Simulation summary

## LaAl2Ge2 (P-3m1, No. 164)
GGA-PBEsol results
300 K nanowire resistivity for a square cross section 8 nm on a side: 27.2 μΩ cm

## SrAgO2 (Cmcm, No. 63)
r2SCAN+rVV10 results
maximum local magnetic moment: 0.14 μB
magnetisation μ0M: 0.00 T
FM stabilisation energy against the most favourable competing order: -4 meV per magnetic atom

## TaCrSi (Pnma, No. 62), non-spin-polarized
r²SCAN results
B0: 237 GPa

## ZrPt3 (P6_3/mmc, No. 194)
PET-OMat-S (machine-learned potential) results
formation enthalpy: -1.05 eV/atom

## Tl3VO4 (P-3, No. 147)
r2SCAN+rVV10, averaged at 300 K results
mean hole effective mass mh*: 1.08 m_0

## GeSi (Pmma)
r²SCAN results
formation enthalpy: 0.01 eV/atom

## Na5AgBi2 (I-42d, No. 122)
r2SCAN+rVV10 results
calculated Eg: 0.00 eV

## NaTa3S6 (R32)
r2SCAN+rVV10 results
minimum plasma frequency over polarization directions: 0.48 eV
solar absorptance αs (flat surface): 72 %
LSPR quality factor −ε′/ε″ (λ = 633 nm): 0.00
R at 633 nm: 21 %

## Ba3S2Se (P-6m2, No. 187)
DFT-LDA results
effective mass of electrons: 0.60 m_0

## ZnBe2N2 (P2/m, No. 10)
r²SCAN results
mass density: 4.51 g/cm^3
formation energy with respect to competing phases: 88 meV atom⁻¹
cohesive energy per atom: 4.46 eV/atom

## InAuPdGe (P3m1, No. 156)
SevenNet-0 (machine-learned potential) results
remark: doubtful: it relaxed to a cell whose proportions differ from the given one's by over 8%
formation enthalpy: -0.27 eV/atom

## GaBPSb (P3m1, No. 156)
GLLB-SC results
effective mass of electrons: 0.31 m_0

## MgRhCu4 (Cmmm, No. 65)
GGA-PBE results
mass density: 8.03 g/cm^3
formation energy with respect to competing phases: 28 meV atom⁻¹
cohesive energy per atom: 3.67 eV/atom
DOS at EF: 0.39 per eV per atom

## NaLaSe2 (R-3m)
r²SCAN results
ion-clamped dielectric constant: 5.37

## Sc2InN3 (P-3m1, No. 164)
GGA-PBEsol results
lowest zone-center optical phonon frequency (negative if imaginary): 119.4 cm⁻¹
average κL at 300 K: 11.96 W/m·K
κL perpendicular to c at 300 K: 13.53 W/m·K
orientation-averaged phonon thermal conductivity at 300 K for isotopically pure material: 11.97 W/m·K

## CaMg2Bi2 (P-3m1)
GGA-PBEsol results
harmonic mean of the directional hole effective masses: 0.093 m_0
Voigt–Reuss–Hill shear modulus: 24.02 GPa
Hill Young's modulus EH: 59.59 GPa
elastic stiffness c11: 72.64 GPa
elastic stiffness c12: 26.23 GPa
lab value: hole mass = 0.46 m_e (single crystal, density-of-states mass from room-temperature Seebeck and Hall data)

## BaSr2As2 (P-3m1), compare: mixture
DFT-LDA results
V0 (LDA): 33.52 Å³ per atom
LDA formation energy: -1.148 eV/atom

## scheelite-type NaIO4
rev-vdW-DF2 results
formation enthalpy: -0.71 eV/atom
lab value: formation enthalpy = -429.28 kJ/mol, or -0.74153 eV/atom (298 K)

## hexagonal ReB2 (P6_3/mmc, No. 194)
PET-OMAD-S (machine-learned potential) results
volume per atom: 9.0 Å³ per atom
lab value: volume = 9.08 Å³/atom (diffraction)

## LaBiNb2O8 (C2, No. 5)
GGA-PBEsol results
formation enthalpy: -2.69 eV/atom

## AlB2-type YB2 (P6/mmm)
GGA-PBEsol results
phonon-limited basal-plane resistivity at 300 K: 12.19 μΩ cm
phonon-limited electrical resistivity ρc at 300 K: 14.83 μΩ cm
dimensionless electron–phonon coupling λel-ph: 0.382
mean free path le of conduction electrons at 300 K: 10.03 nm
lab value: resistivity = 39 μΩ cm (AlB2 type, single crystal, in the basal plane), resistivity = 39 μΩ cm (300 K)

## Li2CuAs (F-43m, No. 216)
HSE results
net spin moment: 0.00 μ_B/atom

## InAlSe3 (Cmc2_1, No. 36)
HSE06+D3 results
calculated Eg: 2.06 eV

## Li2CN2 (I4/mmm, No. 139), (001) biaxial strain, ε = -3%
DFT-LDA results
effective mass of electrons: 0.66 m_0

## SrSi2 (P6/mmm)
r²SCAN results
density of electronic states g(E) within roughly 0.2 eV on either side of the Fermi level: 0.553 states/eV per atom
average Fermi velocity: 6.635 10⁵ m/s
Drude ħω_p (rms average over x, y and z): 5.952 eV
intraband plasma energy for polarisation parallel to the basal plane: 6.900 eV
unscreened plasma frequency along c: 3.323 eV
product of resistivity and electron mean free path, averaged over directions: 10.70 10⁻¹⁶ Ω m²

## KSn (C2/c), temperature: 300
Boltzmann equation in PET-MAD, on a structure that the potential relaxed and DFT didn't results
isotropic average of the lattice thermal conductivity κl at 300 K from MLP-based BTE calculations: 0.36 W/m·K
BTE-calculated κ_latt in the direction of easiest heat flow at 300 K (ML interatomic potential): 0.43 W/m·K
min. principal κL (300 K, BTE, MLIP): 0.29 W/m·K
max-to-min anisotropy ratio of the phonon thermal conductivity at 300 K from BTE calculations with a machine-learned force field: 1.48
Tr(κL)/3 of the isotope-pure crystal at 300 K from the phonon Boltzmann equation with an ML interatomic potential: 0.36 W/m·K
MLIP-BTE average phonon linewidth normalized by frequency at 300 K: 5.8 %

## LiInIr4O8 (F-43m, No. 216), (001) biaxial strain, ε = +2%
PET-MAD-S 1.6 (machine-learned potential) results
strain-induced change in total energy: 4.820 meV atom⁻¹
mean in-plane stress σ∥ (positive = tensile): 3.168 GPa

## SrBe2N2 (I4/mcm, No. 140), temperature: 300
r²SCAN results
four-phonon scattering rate of heat-carrying phonons normalized to their total rate at 300 K (Boltzmann equation, r2SCAN functional): 7 %
thermal-conductivity-weighted median phonon mean free path at 300 K from r2SCAN BTE calculations: 14.9 nm

## CaCdS2 (P4/mmm, No. 123)
HSE results
calculated smallest direct gap: 1.77 eV
mass density: 4.14 g/cm^3

## Ag2GeS3 (Cmc21)
r²SCAN results
formation enthalpy: -0.30 eV/atom
lab value: formation enthalpy = -198 kJ/mol (298 K, EMF)

## CsSnF3 (R3m, No. 160)
at 0 K, r2SCAN results
largest clamped electro-optic coefficient: 5.30 pm/V
maximum clamped electro-optic figure of merit n³r: 23.3 pm/V
constant-strain n³r normalised by the permittivity along the field for the most favourable direction: 1.95 pm/V

## SrGaSiH (P3m1, No. 156), (0001) biaxial strain, ε∥ = +2%, ε⊥ = 0
GGA-PBE results
harmonic mean of the directional hole effective masses: 0.518 m_0
strain-induced change in total energy: 7.059 meV atom⁻¹
mean in-plane stress σ∥ (positive = tensile): 3.126 GPa